Crystal; Space group; System; measured; Theory; Remark; Total magnetic moment per atom [Bohr magnetons per atom]
cubic TiFeOsSi; No. 216; -; -; DFT (r2SCAN); -; 0.00
cubic TiFeCoSi; No. 216; -0.75% biaxial strain in the (001) plane; unstrained TiFeCoSi (F-43m): saturation moment per atom = 0.3108 μB (magnetometry); LAK; -; 0.25
cubic CeNiPb; No. 216; -; -; DFT (r2SCAN); -; 0.00
Ni30OsSi9; I4/m; -; -; DFT (r2SCAN); the magnetic order is undecided; 0.08
HfMoP; P-62m; -; -; r2SCAN+rVV10; -; 0.00
monoclinic CeY2In3Te6; No. 12; -; -; r2SCAN+rVV10; -; 0.08
monoclinic La6P5; No. 12; -; -; r2SCAN+rVV10; the magnetic order is undecided; 0.10
VCoP; F-43m; -; -; DFT (r2SCAN); -; 0.33